wurtzite InN (P63mc), at 3 GPa by HSEsol => calculated minimum vertical band gap 0.765 eV; vs experiment: InN (P63mc) at ambient pressure: band gap = 0.7 eV (photoluminescence)
Ti2CuAl (P3m1) by DFT-PBEsol => elastic constant C13 73.35 GPa, elastic constant C33 255.9 GPa, elastic constant C44 60.26 GPa, orientationally averaged unscreened plasma frequency 2.842 eV, ab-plane unscreened plasma frequency 3.318 eV, c-axis unscreened plasma energy 1.491 eV
AuSb8 (P-1, #2) by DFT-r2SCAN => magnetic moment per atom 0.0 μ_B/atom
InGa3N4 (P6_3mc, #186) by the study of doping limits (r2SCAN, against HSE06's band edges) => p-type doping limit relative to the valence band maximum 0.04 eV, n-type Fermi-level pinning position below the conduction band edge -1.52 eV, larger of the doping-limit offsets E_C − E_lim(n) and E_lim(p) − E_V 0.04 eV
LiRuF6 (R-3, #148) by r2SCAN+rVV10 => crystallographic density D_x 3.95 g/cm^3, E_hull (compound itself excluded from the hull) -102 meV/atom, cohesive energy 4.06 eV per atom
zinc-blende ZnS (F-43m) by AM05 => m_e* 0.17 m0; vs experiment: electron mass = 0.34 m_e (zincblende, average mass at zone centre)
GaAs-based alloy (AlAs fraction: 35%, dopant: Be, doping level: 10^19/cm³, growth temp.: 725 °C, anion share: 0.6) by VASP (PBEsol with hybrid band edges) => decimal logarithm of the hole number density per cubic centimetre 18.99, log₁₀ of the charge carried by compensating defects in e per cm³ 16.85, thermodynamic supersaturation -0.192 eV
TcN2Cl4 (I4/m, #87) by r2SCAN+rVV10 => max. atomic moment 1.29 Bohr magnetons, saturation magnetic polarisation J_s 0.00 T, FM stabilisation energy against the most favourable competing order -40 meV per magnetic atom
Y2ReOs3 (P6_3/mmc, #194) by DFT-PBE => magnetic moment per atom 0.0 μ_B/atom
Bi2O2Se (P-3m1) by r2SCAN+D4 => cell volume per atom 19 A^3/atom; vs experiment: Bi2O2Se (I4/mmm): volume = 18.49 Å³/atom (diffraction)
YRu2Si2 (I4/mmm, #139) by DFT-PBE => magnetic moment per atom 0.0 μ_B/atom
LiIrSe2 (P3m1, #156) by DFT-r2SCAN => crystallographic density D_x 7.42 g/cm^3, E_hull (compound itself excluded from the hull) 92 meV/atom, cohesive energy 4.11 eV per atom